First-principles data

Mn2Co3Ge [P-3m1] | r2SCAN | average volume per atom: 11 Å³ per atom
PdAg2Au4 [Cmmm] | r2SCAN | average volume per atom: 17 Å³ per atom
K4Ti2(PO4)F9 [P21/c] | r2SCAN | average volume per atom: 15 Å³ per atom; vs experiment: volume 15.61 Å³/atom (298 K, diffraction)
PaOs3B [P-6m2] | r2SCAN+rVV10 | average volume per atom: 15 Å³ per atom
In4NAs2P [R3m] | r2SCAN | average volume per atom: 24 Å³ per atom
MnGe3I8 [R-3m] | r2SCAN+U+rVV10 | average volume per atom: 35 Å³ per atom
La6Co2Pt [P-31m] | r2SCAN+rVV10 | average volume per atom: 32 Å³ per atom
AuBiS2 [R-3m] | WC | average volume per atom: 28 Å³ per atom
IrAl2 [Fm-3m], -2% uniaxial strain parallel to [111] | PBEsol | average volume per atom: 17 Å³ per atom
TiV5CrMo [Immm] | r2SCAN | average volume per atom: 14 Å³ per atom
Al4P3N [Pm-3m] | HSE06 | average volume per atom: 14 Å³ per atom
Zr2WTi2C5 [R3m], +1% uniaxial strain parallel to [0001] | PET-OMat-S (machine-learned potential) | average volume per atom: 11 Å³ per atom
Hf2PtGe [P2_1/m] | PBEsol | average volume per atom: 19 Å³ per atom
Pt9LiAg2 [P-3m1] | SevenNet-0 (machine-learned potential) | average volume per atom: 16 Å³ per atom
Mg4Rh7P6 [Im-3m] | r2SCAN | average volume per atom: 14 Å³ per atom; vs experiment: volume 14.18 Å³/atom (diffraction)
beta1-Cu3Al, +2% uniaxial strain parallel to [001] | HSE06 | average volume per atom: 13 Å³ per atom